β-tantalum oxynitride, W at the Ta position (W(Ta)), optimal growth conditions for forming the defect
functional: r2SCAN with HSE06 band edges
formation energy E_f of the defect with charge -1 for a Fermi level at the top of the valence band: 4.17 eV

CaPdCd (space group Pnma)
functional: DFT-r2SCAN
Drude plasma frequency: 4.8 eV
rms Fermi velocity √⟨v_F²⟩: 0.69 ×10⁶ m/s
ħω_ln: 11 meV
ħω̄_2: 14 meV
EPC constant λ × second moment of the phonon energy ⟨ω²⟩: 39 meV²
median phonon energy weighted by α²F(ω)/ω: 11 meV

Al₂SSeTe (space group Cm)
functional: DFT-r2SCAN
⟨dNN⟩ (Al site, 4-fold coordination): 2.443 Å

A15 V₃Sn, under uniaxial strain of -1.2% in the [111] direction
functional: BEEF-vdW
atomic volume: 15.3 A^3/atom
expt.: unstrained V3Sn (Pm-3n): volume = 15.35 Å³/atom (diffraction)